Computed values

At the r2SCAN level, BaWN$_{3}$ [C2, monoclinic] shows an average volume per atom of 18.4 A^3/atom.
According to rigid-ion Morse (force field), ilmenite-type ZnSiO$_{3}$ (pressure: 2.5 GPa) has an average volume per atom of 9.0 A^3/atom. Measurements on ZnSiO3 (C2/c) at ambient pressure find a volume of 11.05 Å³/atom (diffraction).
At the r2SCAN level, ScRu$_{2}$Sb [Fm$\bar{3}$m, cubic] shows an average volume per atom of 16.0 A^3/atom.
According to r2SCAN, K2WO4 [C2/m] has an average volume per atom of 18.3 A^3/atom. As measured, K2WO4 (C2/m) has a volume of 18.36 Å³/atom (diffraction).
At the r2SCAN level, Ti5TaOs4 [R-3m] shows an average volume per atom of 15.1 A^3/atom.
At the r²SCAN+rVV10 level, As$_{5}$Te$_{7}$I [Cm, monoclinic] shows an average volume per atom of 30.4 A^3/atom.
At the r²SCAN+U level, RbMnPaO5 [Cc] shows an average volume per atom of 17.1 A^3/atom.
According to r2SCAN, ordered Sr$_{1.5}$Ca$_{0.5}$HgGe [P$\bar{4}$m2, tetragonal] has an average volume per atom of 28.6 A^3/atom.
According to r2SCAN, ScFe$_{2}$Al$_{10}$ [Cmcm, orthorhombic] has an average volume per atom of 14.9 A^3/atom.
At the MACE-MPA-0 (machine-learned potential) level, Ba$_{3}$Ag$_{2}$Sn$_{2}$ [C2/m, monoclinic] shows an average volume per atom of 36.6 A^3/atom.
According to r2SCAN, 2H-BaNiO3 (under biaxial strain of -2% in the (11-20) plane) has an average volume per atom of 12.9 A^3/atom. In the lab, unstrained BaNiO3 (P63/mmc) shows a volume of 13.20 Å³/atom (diffraction).
According to HSE06, CaNaAuGeS$_{4}$ [C2, monoclinic] (-4.5% (010) biaxial strain) has an average volume per atom of 22.6 A^3/atom.
According to r2SCAN, CaPdF$_{6}$ [P$\bar{3}$1c, trigonal] has an average volume per atom of 14.1 A^3/atom. In experiments on CaPdF6 (R-3), the volume is 14.18 Å³/atom (diffraction).
According to r²SCAN+rVV10, SbOCl [C2/m, monoclinic] has an average volume per atom of 24.1 A^3/atom. In experiments on SbOCl (P21/c), the volume is 22.66 Å³/atom (diffraction).
According to PBEsol, monoclinic Ga$_{2}$S$_{3}$ (-0.5% strain applied along the [010] axis) has an average volume per atom of 21.3 A^3/atom. In the lab, unstrained Ga2S3 (Cc) shows a volume of 21.34 Å³/atom (294 K, diffraction).
At the PBEsol level, ordered Mg$_{0.5}$Cd$_{0.5}$TlF$_{3}$ [P4/mmm, tetragonal] shows an average volume per atom of 15.3 A^3/atom.